Calculated properties

Pt (space group #139), Rh substitutional (Rh_Pt), sublattice concentration 1/32 by r²SCAN => a-axis length 3.375 Å, unit cell dimension c 2.709 Å, average distance from the dopant site to its 10 nearest neighbors 2.721 Å, relative variation of the volume per atom -0.286 %
AgPdRb2F6 (space group #139) by GGA-PBEsol => a-axis length 6.111 Å, unit cell dimension c 8.672 Å
Al2RbCsS4 (space group #5), [010] axis strained uniaxially by -3% by r²SCAN => a-axis length 7.585 Å, b-axis length 11.74 Å, unit cell dimension c 5.778 Å, crystallographic density D_x 2.805 g cm⁻³, average nearest-neighbour interatomic distance 2.576 Å, d_min(Rb–first shell) 3.543 Å
ZnHf2N (space group #63) by r²SCAN => a-axis length 3.223 Å, b-axis length 16.98 Å, unit cell dimension c 4.375 Å, crystallographic density D_x 12.11 g cm⁻³, average nearest-neighbour interatomic distance 2.294 Å
PdFeSb (space group #129), parallel (FM) spin order by GGA-PBEsol => a-axis length 3.892 Å, unit cell dimension c 6.457 Å, crystallographic density D_x 9.643 g cm⁻³, average nearest-neighbour interatomic distance 2.694 Å
Be2C (space group Fm-3m) by vdW-DF2 => a-axis length 4.346 Å [measured: a = 4.34 Å (CaF2 type)]
TaPd (space group P4/nmm), +3% biaxial strain in the (001) plane by r²SCAN => a-axis length 3.386 Å, unit cell dimension c 5.881 Å, crystallographic density D_x 14.15 g cm⁻³, average nearest-neighbour interatomic distance 2.735 Å, d_min(Pd–first shell) 2.735 Å, maximum first-shell bond length around palladium 3.386 Å
h-MnYO3 (space group #185) by r2SCAN+U => a-axis length 6.138 Å, unit cell dimension c 11.446 Å [measured: a = 6.125, c = 11.41 Å (hexagonal, LuMnO3 type, 298 K, cooled from 1100 °C, X-ray diffraction)]
Ga4Ag2La3 (space group #12) by r²SCAN => a-axis length 11.26 Å, b-axis length 4.638 Å, unit cell dimension c 8.782 Å, crystallographic density D_x 7.086 g cm⁻³, average nearest-neighbour interatomic distance 2.842 Å, β (conventional cell) 111.3 °
AlInZr2 (space group #123) by r²SCAN => a-axis length 3.072 Å, unit cell dimension c 8.723 Å, crystallographic density D_x 6.540 g cm⁻³, average nearest-neighbour interatomic distance 2.989 Å, average distance between Al and its 12 nearest neighbours 2.998 Å
InBiBa2Se5 (space group #36) by vdW-DF3-opt2 => a-axis length 4.334 Å, b-axis length 19.082 Å, unit cell dimension c 13.151 Å [measured: a = 4.328, b = 19.117, c = 13.181 Å (293 K, diffraction, on the paper's own axes)]
Al2Zn3Mg2 (space group #12) by r²SCAN => a-axis length 9.155 Å, b-axis length 4.090 Å, unit cell dimension c 6.327 Å, crystallographic density D_x 4.233 g cm⁻³, average nearest-neighbour interatomic distance 2.766 Å, β (conventional cell) 98.40 °
HfSi2 (space group #15), Be incorporated on the Si sublattice (Be_Si) (next to 4 Hf and 4 Si), sublattice concentration 1/20 by r²SCAN => a-axis length 3.652 Å, b-axis length 14.53 Å, unit cell dimension c 3.629 Å, average distance from the dopant site to its 8 nearest neighbors 2.647 Å, relative variation of the volume per atom -0.783 %
NiPS3 (space group #12) by r²SCAN => a-axis length 5.830 Å, b-axis length 10.098 Å, unit cell dimension c 6.906 Å, lattice angle β 106.72 ° [measured: a = 5.811, b = 10.089, c = 6.628 Å (monoclinic layered, on the paper's own axes)]
orthorhombic Ru2Si3 by HSE => a-axis length 10.998 Å, b-axis length 8.900 Å, unit cell dimension c 5.505 Å [measured: a = 10.991, b = 8.905, c = 5.495 Å (diffraction, on the paper's own axes)]
B3PAsSb (space group #8), [100] axis strained uniaxially by +1.6% by r²SCAN => a-axis length 11.56 Å, b-axis length 3.423 Å, unit cell dimension c 4.869 Å, crystallographic density D_x 4.972 g cm⁻³, average nearest-neighbour interatomic distance 2.039 Å, d_min(Sb–first shell) 2.216 Å
C4H12Br6O4Ta2 (space group P-1), -3% biaxial strain in the (001) plane by HSE06+D3 => a-axis length 6.433 Å, b-axis length 7.040 Å, unit cell dimension c 9.603 Å, crystallographic density D_x 3.913 g cm⁻³, average nearest-neighbour interatomic distance 1.490 Å, d_min(Ta–first shell) 1.813 Å [measured: C4H12Br6O4Ta2 (P-1): a = 6.51, b = 7.174, c = 9.206 Å (100 K, X-ray diffraction, on the paper's own axes)]
HgZnMg4As4 (space group #156), [0001] axis strained uniaxially by -4.5% by HSE => a-axis length 4.257 Å, unit cell dimension c 12.97 Å, crystallographic density D_x 5.410 g cm⁻³, average nearest-neighbour interatomic distance 2.666 Å, d_min(Mg–first shell) 2.585 Å, maximum first-shell bond length around magnesium 3.003 Å
In4GaAs4Sb (space group Cm) by r²SCAN => a-axis length 14.29 Å, b-axis length 4.319 Å, unit cell dimension c 10.58 Å
MgBeMn2Te4 (space group Cm), +4.5% uniaxial strain along [010] by GGA-PBEsol => a-axis length 7.178 Å, b-axis length 4.473 Å, unit cell dimension c 14.49 Å, crystallographic density D_x 4.756 g cm⁻³, average nearest-neighbour interatomic distance 2.588 Å, d_min(Mg–first shell) 2.730 Å
HfSTe (space group #6) by r2SCAN+D3(BJ) => a-axis length 6.524 Å, b-axis length 3.788 Å, unit cell dimension c 13.13 Å, crystallographic density D_x 6.922 g cm⁻³, average nearest-neighbour interatomic distance 2.645 Å, β (conventional cell) 90.46 °
Al5Fe3 (space group #123) by GGA-PBEsol => a-axis length 2.944 Å, unit cell dimension c 11.38 Å, crystallographic density D_x 5.092 g cm⁻³, average nearest-neighbour interatomic distance 2.446 Å
GaCu2AgS4 (space group #31), [001] axis strained uniaxially by -2% by r²SCAN => a-axis length 7.658 Å, b-axis length 6.455 Å, unit cell dimension c 6.192 Å, crystallographic density D_x 4.697 g cm⁻³, average nearest-neighbour interatomic distance 2.284 Å, d_min(Ga–first shell) 2.278 Å
Ce2N2Cl5 (space group Cmmm) by r²SCAN => a-axis length 8.494 Å, b-axis length 14.01 Å, unit cell dimension c 4.069 Å, crystallographic density D_x 3.329 g cm⁻³, average nearest-neighbour interatomic distance 2.455 Å, d_min(Ce–first shell) 2.034 Å